Calculated properties

Ag5 Cl12 La2 (P-1) by r²SCAN+rVV10 => centre of gravity of the occupied Cl 3p states with respect to the Fermi energy -2.84 eV
Ir(111)/1L-WSi2N4 by r²SCAN+rVV10 => unrelaxed work of separation W_sep 0.501 J m-2, interface distance d 3.27 Å, contact work function 5.589 eV, E_vac(with sheet) − E_vac(without sheet) -0.926 eV
Sn1 Zr3 (I-4) by PBEsol => atomic volume 22.7 A^3/atom; vs measured: Sn1 Zr3 (Pm-3n): volume = 22.31 Å³/atom (diffraction)
Ag1 K2 Sb1 (Cmcm), antimony-121 Mössbauer spectra by r²SCAN+rVV10 => Sb isomer shift relative to InSb 1.12 mm/s, Sb quadrupole coupling constant 4.07 mm/s, zz component of the Sb electric-field-gradient tensor in its principal axis system -9.28 ×10²¹ V/m², (V_xx − V_yy)/V_zz at the Sb site 0.77
2-MnP4, missing Mn atom (VMn) by r²SCAN with HSE06 band edges (remark: further charges may be stable) => zero-phonon line for hole capture in charge state -2 1.04 eV, lattice reorganization energy λ (h⁺ capture, initial q = -2) 0.16 eV, average phonon energy ⟨ħω⟩ for hole trapping at a defect of charge -2 38 meV, Huang–Rhys factor S (lower bound, hole capture, q = -2) 4.2, ΔE_b (classical, nonradiative hole capture, q = -2) 1.24 eV, emission peak energy for radiative hole capture in charge state -2 0.88 eV
Br1 F2 In1 (C2/m) by r²SCAN+rVV10 => distance between the nearest indium and fluorine atoms 2.11 Å, distance between the nearest indium and bromine atoms 2.62 Å
Ba1 La2 S5 Zn1 (I4/mcm), missing S atom (VS), Wyckoff position 4c at (0, 0, 0), growth conditions giving the defect its lowest formation energy by r²SCAN with HSE06 band edges (remark: further charges may be stable) => formation energy with the Fermi level at midgap -0.30 eV
Cd4 K1 P2 Sb1 (R-3m) by r²SCAN+rVV10 => mean net atomic charge of K from Bader analysis 0.78 e, mean net atomic charge of Cd from Bader analysis 0.50 e, mean net atomic charge of Sb from Bader analysis -0.75 e, mean net atomic charge of P from Bader analysis -1.02 e
Ag3 Bi1 F8 (P2) by r²SCAN => magnetic polarization J 0.10 T, spin polarization at E_F -100 %
Ga3 In1 P3 Sb1 (P3m1), +1.6% (11-20) biaxial strain, out-of-plane dimension fixed by PBEsol (remark: without LO-TO splitting) => highest Γ-point phonon frequency 345 1/cm
S1 Se5 Ti2 Zr1 (P3m1) by r²SCAN+rVV10 => mean density of states in a window of roughly ±0.2 eV centred on E_F 0.154 states/eV per atom
S4 Sb1 Sr6 (Cmcm) by r²SCAN+rVV10 => zz component of the Sb electric-field-gradient tensor in its principal axis system -15.8 ×10²¹ V/m², (V_xx − V_yy)/V_zz at the Sb site 0.60, unsigned quadrupole coupling constant (QCC) of Sb 207 MHz, highest Sb NQR frequency 58.5 MHz
TaI2Cl3 (P-1), W on Ta's site by DD-RSH-CAM => (0/+1) defect level above the top of the valence band 0.69 eV, donor ionization energy (0/+1) 2.65 eV, acceptor ionization energy (−1/0) 2.14 eV, (−1/0) defect level below the bottom of the conduction band 1.20 eV
C4H4BaO6 (P212121) by r²SCAN+rVV10 => zz component of the Ba electric-field-gradient tensor in its principal axis system -7.95 ×10²¹ V/m², (V_xx − V_yy)/V_zz at the Ba site 0.34, unsigned quadrupole coupling constant (QCC) of Ba 45.3 MHz, highest Ba NQR frequency 23.1 MHz
Ia-3 Pr2O3(110) on F-43m GaP(110) by r²SCAN+rVV10 => ideal work of separation (W_sep) 1.54 J m-2, minimum atom–atom distance between film and substrate 1.91 Å, interface dipole barrier -3.02 eV
Ga1 In1 S3 (Cc) by r²SCAN => first-step O2 uptake by mass 8.5 %
Gd1 Rh3 (P63/mmc) by r²SCAN => calculated electronic band gap 0.00 eV
In1 Sr2 (Pnma) by r²SCAN => atomic volume 39.4 A^3/atom
zinc-blende CdS by HSE06, with r²SCAN's spin-orbit correction => calculated energy gap of the photodiode's absorbing layer 2.13 eV
C6H10N3O6PZn (P-1) by r²SCAN+rVV10 => distance between the nearest nitrogen and hydrogen atoms 1.02 Å, distance between the nearest oxygen and hydrogen atoms 1.03 Å, distance between the nearest carbon and hydrogen atoms 1.08 Å, distance between the nearest carbon and oxygen atoms 1.25 Å, distance between the nearest carbon and nitrogen atoms 1.33 Å, shortest C–C distance 1.37 Å
O4 Sn1 Zr1 (I-4m2), n-type conduction by HSE06 + spin-orbit coupling => thermoelectric power at 600 K and a carrier density of 1e+18 cm⁻³ -491 μV/K, thermoelectric power at 600 K and a carrier density of 1e+19 cm⁻³ -296 μV/K, thermoelectric power at 600 K and a carrier density of 1e+20 cm⁻³ -123 μV/K
Ca2 Sn1 Te3 (Immm), evaluated at temperature T = 300 K by r²SCAN+rVV10 => 50% quantile of the κ_L-weighted phonon frequency distribution 50 1/cm, 90% quantile of the κ_L-weighted phonon frequency distribution 87 1/cm
Rb2ZnSiO4 (I-4) by r²SCAN+rVV10 => atomic volume 15.3 A^3/atom
Br3 Nb1 (P-1) by r²SCAN+rVV10 => atomic volume 27.2 A^3/atom